{"formula": "CoFe3Sb2(PO4)6", "sg": "R3", "xc": "r2SCAN+U shifted to the HSE06 gap", "n(0)": 1.84, "ion-clamped dielectric constant": 3.37, "refractive index at a wavelength of 589 nm": 1.91, "long-wavelength birefringence": 0.021, "birefringence (λ = 589 nm)": 0.008, "energy at which direct absorption first reaches 1 per micrometre [eV]": 2.78}
{"formula": "BaMg2AsBi", "sg": "Cm", "case": "ordered Cm structure with 61% unlike-atom pairs", "xc": "HSE06 hybrid DFT", "relative energy vs. the Cm ordering with 50% heteroatomic pairs [meV per atom]": -9.074}
{"formula": "Na3Li2AtO6", "sg": "C2/m", "xc": "r2SCAN meta-GGA", "valence-band separation Ev1 − Ev2 [eV]": 0.05}
{"formula": "Ca3AsN", "sg": "Pnma", "case": "nitrogen-site vacancy", "xc": "r2SCAN with HSE06 band edges", "remark": "further charges may be stable", "number of unpaired spins in charge state +2": 1, "number of unpaired spins in charge state +1": 0.00}
{"formula": "Pd2PtSn4", "sg": "C2/m", "xc": "r2SCAN meta-GGA", "intraband plasma frequency [eV]": 5.18, "rms electron group velocity at EF [×10⁵ m/s]": 7.67, "product of electrical resistivity ρ and carrier mean free path λ [×10⁻¹⁶ Ω m²]": 15.0, "minimum plasma frequency [eV]": 4.04, "maximum plasma frequency [eV]": 6.13, "electrical resistivity times electron mean free path (ρ·λ) for transport along the best axis [×10⁻¹⁶ Ω m²]": 11.3}
{"formula": "GaNbO4 (gallium niobate)", "sg": "C2/m", "xc": "r2SCAN meta-GGA", "rms displacement u_rms of Ga along [100] at T = 298 K [angstrom]": 0.072, "root mean square displacement (RMSD) of Ga along the crystallographic b axis at 298 K [angstrom]": 0.065, "root-mean-square displacement of gallium along the c axis at 298 K [angstrom]": 0.065, "rms displacement u_rms of Nb along [100] at T = 298 K [angstrom]": 0.066, "root mean square displacement (RMSD) of Nb along the crystallographic b axis at 298 K [angstrom]": 0.056, "root-mean-square displacement of niobium along the c axis at 298 K [angstrom]": 0.060}
{"formula": "RbTlIn2Cl4", "sg": "P2/m", "case": "+2.4% isotropic strain within the (010) plane", "xc": "HSE06 hybrid DFT", "computed minimum direct band gap [eV]": 2.913}
{"formula": "Tl2TeBr6", "sg": "P4/mnc", "xc": "r2SCAN+D4", "a-axis length [angstrom]": 7.366, "c lattice constant [angstrom]": 11.032, "measured": "a = 7.468, c = 10.682 Å (diffraction)"}
{"formula": "GaP (gallium phosphide)", "case": "tin interstitial migration, zinc-blende, neutral charge state", "xc": "CCSD(T) embedded in RPA+", "remark": "The region's orbitals weren't clearly set apart from the rest in both structures, so the two regions may not be alike", "migration barrier in all three dimensions [eV]": 1.06}
{"formula": "Sr2RhSbO6", "sg": "P21/c", "xc": "r2SCAN meta-GGA", "frequency of the strongest IR mode [1/cm]": 608, "integrated intensity of the strongest infrared absorption band [km/mol]": 1361, "infrared intensity sum [km/mol]": 8120, "maximum polar LO phonon wavenumber [1/cm]": 698}
{"formula": "Ru2Al3", "sg": "I4/mmm", "xc": "r2SCAN meta-GGA", "remark": "metallic, and in good metals electrons carry most of the heat", "κel at 300 K from the Wiedemann–Franz relation [W/m-K]": 87, "ratio of bulk to shear moduli (K/G)": 1.62, "longitudinal wave speed cL [km/s]": 7.16, "transverse speed of sound [km/s]": 4.17, "Debye-averaged speed of sound [km/s]": 4.62, "θD [K]": 578, "κph,min [W/m-K]": 1.5}
{"formula": "NdMg2Ag", "sg": "Fm-3m", "xc": "r2SCAN meta-GGA", "occupation n_5d per Nd atom": 3.4, "occupied Nd 5d band center relative to the Fermi level [eV]": -1.30, "occupation n_4d per Ag atom": 9.8, "occupied Ag 4d band center relative to the Fermi level [eV]": -4.59}
{"formula": "AuGaTiS4", "sg": "P6_3mc", "xc": "r2SCAN+rVV10", "remark": "the magnetic order is undecided", "magnetization M [μB per atom]": 0.00}
{"formula": "SrCuIn2Sn", "sg": "I4mm", "xc": "HSE06 hybrid DFT", "electronic density of states near the Fermi level (within about 0.2 eV) [states/eV per atom]": 0.212}
{"formula": "Ba2MgReN4", "sg": "P2_1/m", "xc": "r2SCAN meta-GGA", "volume [Å^3/atom]": 17.1}
{"formula": "RuSi2", "sg": "Cmce", "xc": "HSE06 with spin–orbit coupling", "Seebeck coefficient α at 600 K without doping [μV K⁻¹]": 611, "Seebeck coefficient α at 900 K without doping [μV K⁻¹]": 482}
{"formula": "Rb5Au2OCl", "sg": "Immm", "xc": "HSE06 hybrid DFT", "computed VBM–CBM gap [eV]": 1.88}
{"formula": "tetragonal indium monotelluride", "sg": "I4/mcm", "xc": "r2SCAN+rVV10", "ΔEf [eV atom⁻¹]": -0.37, "measured": "formation enthalpy -17.2 kcal/mol (298 K)"}
{"formula": "LaCuMgTe3", "sg": "P2_1/m", "xc": "r2SCAN+rVV10", "hull distance [meV per atom]": 29, "cohesive energy (E_coh) [eV atom⁻¹]": 4.08, "calculated density [g/cm^3]": 6.04, "energy of formation including the spin-orbit interaction [eV atom⁻¹]": -1.127}
{"formula": "ScMgZn4", "sg": "P6/mmm", "xc": "r2SCAN meta-GGA", "remark": "metallic, and in good metals electrons carry most of the heat", "ratio of bulk to shear moduli (K/G)": 1.58, "longitudinal wave speed cL [km/s]": 4.92, "transverse speed of sound [km/s]": 2.88, "Debye-averaged speed of sound [km/s]": 3.20, "θD [K]": 372, "κph,min [W/m-K]": 0.91}
{"formula": "3R-tungsten disulfide", "case": "vanadium substituting for tungsten, at the allowed chemical potentials that minimize its formation energy", "xc": "r2SCAN+rVV10 with HSE06 band edges", "formation energy ΔEf with the Fermi level at the center of the bandgap [eV]": -0.51}
{"formula": "La5Mg4Al", "sg": "P4/mmm", "xc": "r2SCAN meta-GGA", "magnetization M [μB per atom]": 0.04}
{"formula": "Ruddlesden-Popper barium orthostannate", "sg": "I4/mmm", "case": "uniaxially strained by +1% along [110]", "xc": "TASK", "computed minimum direct band gap [eV]": 4.558}
{"formula": "ZnCo2O4 (zinc cobaltite)", "sg": "P2/m", "xc": "Boltzmann equation in r2SCAN", "fractional contribution of intermode tunnelling to κph at T = 300 K from the phonon Boltzmann equation in r2SCAN [%]": 3.03, "max/min LTC anisotropy at 300 K (DFT-r2SCAN + BTE)": 4.12, "lowest directional κL at 300 K (r2SCAN, phonon BTE) [W/m-K]": 4.14, "mean relative phonon linewidth at 300 K (BTE, r2SCAN) [%]": 1.93, "average lattice thermal conductivity at 300 K from the Boltzmann transport equation with r2SCAN [W/m-K]": 11.27}
{"formula": "Zr2NbIr9", "sg": "P4/mmm", "xc": "r2SCAN meta-GGA", "lightness (L*)": 78, "CIE 1976 a* coordinate": -2, "b* value": -6, "C* value in CIELAB color space": 6}
{"formula": "SrCu2Sn2", "sg": "C2/m", "xc": "r2SCAN meta-GGA", "C11 [GPa]": 97.9, "C12 [GPa]": 34.2, "C13 [GPa]": 32.4, "C22 [GPa]": 111, "C23 [GPa]": 45.8, "C33 [GPa]": 128}
{"formula": "La2B3Br", "sg": "P-6m2", "xc": "r2SCAN meta-GGA", "D(EF) [per eV per atom]": 0.45}
{"formula": "LaSeF(0001) (P6_3/mmc) on a C(111) (Fd-3m) substrate", "xc": "r2SCAN+rVV10", "d_min (film–substrate) [angstrom]": 1.97}
{"formula": "LiBaAs", "sg": "P-6m2", "case": "arsenic-site vacancy", "xc": "r2SCAN+rVV10 with HSE06 band edges", "remark": "further charges may be stable", "ZPL for capture of a valence-band hole (initial charge state +1) [eV]": 0.70, "reorganization energy for hole capture by the q = +1 defect [eV]": 0.27, "mean phonon energy Eph for capture of a hole by the +1 charge state [meV]": 29, "lower limit on the Huang–Rhys factor for hole capture by a center of charge +1": 9.1, "classical barrier ΔEb for non-radiative hole capture in the +1 charge state [eV]": 0.18, "peak emission energy Eem for hole capture at charge +1 (if radiative) [eV]": 0.44}
{"formula": "Sr2HfSnO6", "sg": "P2_1/c", "case": "electrons in the conduction band", "xc": "HSE06 with spin–orbit coupling", "600 K Seebeck coefficient when doped to 1e+18 carriers per cubic centimeter [μV K⁻¹]": -469, "600 K Seebeck coefficient when doped to 1e+19 carriers per cubic centimeter [μV K⁻¹]": -275, "600 K Seebeck coefficient when doped to 1e+20 carriers per cubic centimeter [μV K⁻¹]": -121, "600 K Seebeck coefficient when doped to 1e+21 carriers per cubic centimeter [μV K⁻¹]": -66}
{"formula": "CuAuGa2O4", "sg": "P-6m2", "case": "oxygen interstitial", "xc": "r2SCAN with HSE06 band edges", "remark": "further charges may be stable", "number of unpaired spins in charge state 0": 2}
{"formula": "HfRh2", "sg": "Pnma", "xc": "r2SCAN meta-GGA", "ε″ (interband, 0.5 eV)": 73, "ε″ (interband, 0.75 eV)": 54, "ε″ (interband, 1 eV)": 40, "ε″ (interband, 1.25 eV)": 38, "ε″ (interband, 1.5 eV)": 33, "ε″ (interband, 2 eV)": 23}